Computed values

When SrHCl (P4/nmm) is calculated with r2SCAN meta-GGA, the V/N is 19.6 Å³ per atom. Experimentally, it has a volume of 19.55 Å³/atom (diffraction).
We ran r2SCAN+rVV10 on RbNa2TaSe4 (I-42m) and found that its ρ is 4.22 g/cm3.
When Ba₂Hg(BO₃)₂ (Pbca) is calculated with r2SCAN0, of the electrons alone, at long wavelengths, the index of refraction (n) is 1.654 and the birefringence magnitude is 0.126.
We ran r2SCAN meta-GGA on ScAg₄ (I4/mmm) and found that its interband ε2 at 0.5 eV is 28, its interband ε2 at 0.75 eV is 48, its interband ε2 at 1 eV is 36, its interband ε2 at 1.25 eV is 24, its interband ε2 at 1.5 eV is 22 and its interband ε2 at 2 eV is 14.